First-principles data

Experiment gives SrO (Fm-3m) a linear thermal expansion coefficient of 13.9 10⁻⁶/K (293 to 1473 K), a Grüneisen parameter of 1.74, a heat capacity of 45.4 J/(mol K) (B1, 298 K) and a standard entropy of 54.4 J/(mol K) (298.15 K, evaluated compilation). Within DFT (PBEsol), NaCl-type strontium oxide (SrO) is found to have an average linear thermal expansion coefficient at room temperature of 12.82 ppm/°C, a thermodynamic Grüneisen parameter γth at room temperature of 1.634, a Cp at room temperature of 45.80 J/(mol K) and a S_298.15 of 55.04 J/(mol K).
Within r²SCAN+U, NiTcO2 in C2/m is found to have a convex hull distance ΔE_hull of 208 meV per atom, a density of states at the Fermi level of 0.21 per eV per atom, a bare Sommerfeld coefficient of 1.96 mJ/(mol K²) and a mass per unit volume of 7.06 g/cc.